DFT results

Formula & Space group & System & Theory & Remark & Result & lab value \\
\hline
NbC & P63/mmc & - & GGA-PBEsol & - & volume 11.0 Å^3/atom & NbC (Fm-3m): volume = 11.16 Å³/atom (diffraction) \\
rhombohedral MgZnO2 & R3m, no. 160 & +1.5% uniaxial strain along [11-20] & PBE+D3 & - & volume 12.3 Å^3/atom & - \\
cubic MnPtAs & F-43m, no. 216 & - & r²SCAN & - & highest magnetic moment on any atom 4.02 Bohr magnetons; saturation magnetisation μ_0M_s 0.89 T; Fermi-level spin polarization magnitude 51 %; energy of the lowest non-ferromagnetic order relative to the ferromagnetic state 108 meV per magnetic atom & - \\
orthorhombic Li2Mg5Pd7In6 & Pmmm, no. 47 & - & the learned potential PET-MAD, at its own relaxed structure and not DFT's & - & MLIP-optimized volume 17.32 Å^3/atom; formation energy after relaxation with a machine-learned potential only -0.550 eV/atom; distance to the convex hull for the structure optimised solely with a machine-learnt potential 63 meV atom⁻¹ & - \\
tetragonal CeCoSi & P4/nmm, no. 129 & no spin & GGA-PBE & - & E_form -0.63 eV/atom & - \\
tetragonal titanium nitride fluoride & I41md, no. 109 & - & r2SCAN+D4 & - & density 3.64 g/cm³; formation energy ΔEcp relative to the most competing phases 180 meV atom⁻¹ & - \\
Hg3Te2IBr & C2/m & - & HSE & - & calculated Eg^dir 2.15 eV & - \\
tetragonal SrTe3 & P-421m, no. 113 & - & HSE & - & calculated Eg^dir 1.51 eV & - \\
trigonal silicon carbide & P3m1, no. 156 & -1% uniaxial strain along [1-100] & GGA-PBEsol & - & lowest Γ-point phonon frequency excluding acoustic modes (imaginary reported as negative) 173.4 cm^-1; κl,avg (300 K) 309.6 W/(m·K); in-plane (⊥ c) lattice thermal conductivity at room temperature 357.1 W/(m·K); c-axis phonon thermal conductivity κph at room temperature 214.7 W/(m·K); orientation-averaged phonon thermal conductivity at room temperature for isotopically pure material 348.3 W/(m·K) & unstrained SiC (6H, P63mc): thermal conductivity = 4.9 W/(cm K), or 490 W/(m K) (298 K), thermal conductivity = 273 W/(m K) (single crystal, along c, 300 K, semi-insulating); unstrained SiC (hexagonal α, P63mc): thermal conductivity = 490 W/(m K) (single crystal, in the basal plane, 298 K) \\
Nb2NiC2 & I4/mmm & - & r²SCAN & - & density 7.77 g/cm³; formation energy ΔEcp relative to the most competing phases -31 meV atom⁻¹; cohesive energy 7.09 eV/atom; density of states at the Fermi level 0.30 per eV per atom & - \\
H-phase Ti2CS & - & at 10 GPa & PET-OMat-S (machine-learned potential) & - & volume 11.9 Å^3/atom & Ti2CS (P63/mmc) at ambient pressure: volume = 12.49 Å³/atom (diffraction) \\
orthorhombic AgICl2 & Ibam, no. 72 & - & r2SCAN+D4 & - & E_form -0.36 eV/atom & - \\
orthorhombic Zr7F26 & Ibam, no. 72 & - & r²SCAN & the magnetic order is undecided & highest magnetic moment on any atom 0.40 Bohr magnetons; saturation magnetisation μ_0M_s 0.00 T & - \\
rhombohedral CaRu2ZrO6 & R32, no. 155 & - & GGA-PBEsol & - & E_form -1.98 eV/atom & - \\
CuI:S ([S] = 10^15 cm⁻³, growth temperature 200 °C, anion share 0.6) & - & - & VASP (PBEsol with hybrid band edges) & - & log₁₀ of the hole density in cm⁻³ 18.38; common logarithm of the compensating charge per cubic centimetre 16.63; log10 dopant solubility [cm^-3] 15.87; supersaturation in energy terms -0.0408 eV & - \\
orthorhombic NiSeI & Pmmn, no. 59 & - & r2SCAN+rVV10 & - & density 5.96 g/cm³; formation energy ΔEcp relative to the most competing phases 74 meV atom⁻¹; cohesive energy 3.29 eV/atom; density of states at the Fermi level 0.55 per eV per atom & - \\
monoclinic La4N2Te3 & C2/m, no. 12 & - & r²SCAN & - & E_form -1.88 eV/atom & - \\
hexagonal potassium bismuth sulfide & P63/mmc, no. 194 & - & r2SCAN+rVV10 & - & volume 26.9 Å^3/atom & KBiS2 (R-3m): volume = 27.18 Å³/atom (293 K, diffraction) \\
CaC2-type lutetium dicarbide & - & - & GGA-PBEsol & - & volume 12.3 Å^3/atom & - \\
LaNi2Si5 & P4mm & - & r²SCAN & - & compression modulus 129 GPa & - \\
tetragonal BaPd2Al2 & I4/mmm, no. 139 & wavelength: 633, thickness: 10 & GGA-PBEsol & - & b* value 27; C* 27; planar-surface αs 29 %; daylight transmittance at a film thickness of 10 nm 50 %; spectral bandwidth of optical hyperbolicity 0.00 eV; reflectance contrast between polarisations at 633 nm 11 points & - \\
cubic Cu4BrCl3 & P-43m, no. 215 & - & GGA-PBE & - & harmonic mean of the directional hole effective masses 0.690 m_0; G_VRH 11.24 GPa; E_VRH 31.21 GPa; highest zone-center phonon frequency of the computed cell 219.3 cm^-1; ΔE_mix vs. F-43m CuBr and F-43m CuCl 2.790 meV atom⁻¹; VRH Poisson's ratio 0.389 & - \\
Li2Ni2TeO6 & C2 & - & r2SCAN+U & - & density 5.20 g/cm³ & - \\
WC-type tantalum mononitride & - & - & PET-OMat-S (machine-learned potential) & - & volume 11.0 Å^3/atom & volume = 10.78 Å³/atom (diffraction) \\
orthorhombic PtIrSi2 & Pmn21, no. 31 & - & MACE-MPA-0 (machine-learned potential) & - & compression modulus 213 GPa & - \\
SrLaCu2O6 & R32 & - & r²SCAN & - & calculated band gap 0.00 eV & - \\
Zn2TiSnO6 & R3 & - & r2SCAN+rVV10 & - & density 6.13 g/cm³; formation energy ΔEcp relative to the most competing phases 37 meV atom⁻¹; cohesive energy 5.09 eV/atom & - \\
tetragonal strontium diazenide & I4/mmm, no. 139 & - & GGA-PBE & - & volume 15.5 Å^3/atom & - \\
hcp zinc & - & - & MACE-MPA-0 (machine-learned potential) & - & volume 15.2 Å^3/atom & volume = 15.21 Å³/atom (diffraction) \\
rhombohedral sodium thioantimonate & R3c, no. 161 & - & r²SCAN & - & density 2.85 g/cm³; cohesive energy 3.14 eV/atom & - \\
cubic cadmium telluride & - & +3.6% biaxial strain in the (001) plane & GGA-PBEsol & - & harmonic mean of the directional hole effective masses 0.103 m_0; G_VRH 13.93 GPa; E_VRH 37.15 GPa; energy difference ΔE with respect to the unstrained lattice 10.28 meV atom⁻¹; direction-averaged in-plane stress σip (positive for tension) 1.313 GPa & unstrained CdTe (F-43m): hole mass = 0.72 m_e, shear modulus = 14.2 GPa, Young's modulus = 37.3 GPa \\
monoclinic Li5AsO5 & C2/m, no. 12 & - & r²SCAN & - & magnetic moment 0.00 μB per atom & - \\